Simulation summary

When Ca3NiGe3 (C2/m) is calculated with DFT (r2SCAN), the magnetic moment is 0.00 Bohr magnetons per atom. When NiFeTe2 (P-4m2) is calculated with r2SCAN+rVV10, the magnetic moment is 0.00 Bohr magnetons per atom. We ran r2SCANh on rhombohedral BiFeO₃ (No. 161) and found that its magnetic moment is 0.00 Bohr magnetons per atom. As measured, BiFeO3 (perovskite) has a saturation moment per atom of 0.01 μB (in a saturating field, 5 K, weak ferromagnetism of canted antiferromagnet, epitaxial film, SQUID magnetometry). When Al₂GeSiTe₆ (No. 146) is calculated with r2SCAN+rVV10, the magnetic moment is 0.00 Bohr magnetons per atom. When Hf₃MoSe₆ (No. 148) is calculated with DFT (r2SCAN), the magnetic moment is 0.16 Bohr magnetons per atom. When Sn4O7(NO3)2 (P21) is calculated with rev-vdW-DF2, the magnetic moment is 0.00 Bohr magnetons per atom. When PdBr4Cl (P-1) is calculated with r2SCAN+rVV10, the magnetic moment is 0.00 Bohr magnetons per atom. We ran revPBE on La₅Si₃ (No. 140) and found that its magnetic moment is 0.00 Bohr magnetons per atom. When CrFe3 (Pm-3n) is calculated with hybrid DFT (HSE06) (remark: doubtful), the magnetic moment is 1.42 Bohr magnetons per atom. When LiTi2O4 (P2/m) is calculated with r2SCAN+U, the magnetic moment is 0.07 Bohr magnetons per atom. We ran DFT (r2SCAN) on MnPaS₆Sr₂ (No. 14) and found that its magnetic moment is 0.40 Bohr magnetons per atom. When BiFe₂NSbSr₂ (No. 8) is calculated with hybrid DFT (HSE06), the magnetic moment is 0.06 Bohr magnetons per atom. When K3RuCl6 (P21/c) is calculated with r2SCAN+rVV10, the magnetic moment is 0.10 Bohr magnetons per atom. We ran DFT (r2SCAN) on Sc3In2Ga (P4/mmm) (remark: the magnetic order is undecided) and found that its magnetic moment is 0.00 Bohr magnetons per atom. When MnPdRhSe₄ (No. 8) is calculated with DFT (r2SCAN), the magnetic moment is 0.00 Bohr magnetons per atom. When Cu₂MgO₈V₂ (No. 14) is calculated with DFT (r2SCAN), the magnetic moment is 0.00 Bohr magnetons per atom. When InTe₃TlYb (No. 63) is calculated with r2SCAN+rVV10, the magnetic moment is 0.01 Bohr magnetons per atom. We ran DFT (r2SCAN) on ErO₄Ta (No. 13) (remark: 4f moments left out) and found that its magnetic moment is 0.00 Bohr magnetons per atom. When GaN₄PSi (No. 146) is calculated with DFT (r2SCAN), the magnetic moment is 0.00 Bohr magnetons per atom. When CdCr₄MnSe₈ (No. 216) is calculated with DFT (PBEsol), the magnetic moment is 1.21 Bohr magnetons per atom. When C₂₆H₃₂N₄NiO₄P₂S₄ (No. 2) is calculated with r2SCAN+rVV10, the magnetic moment is 0.03 Bohr magnetons per atom. We ran r2SCAN+rVV10 on C₂₆H₂₄Cl₂CoN₄O₈ (No. 2) and found that its magnetic moment is 0.05 Bohr magnetons per atom. When UO(AsO4) (C2/c) is calculated with r2SCAN+U, the magnetic moment is 0.00 Bohr magnetons per atom. When AlCe (No. 63) is calculated with DFT (r2SCAN), the magnetic moment is 0.55 Bohr magnetons per atom. When it is measured, the saturation moment per atom is 0.8 μB (in a saturating field, 2 K, magnetisation at 140 kOe).